Simulation summary

In experiments on Ge2SSe (alloy, Pnma), the band gap is 1.28 eV (optical absorption). When Ge2SSe (space group Pnma, no. 62) is calculated with DFT-HSE06, the calculated band gap is 0.40 eV.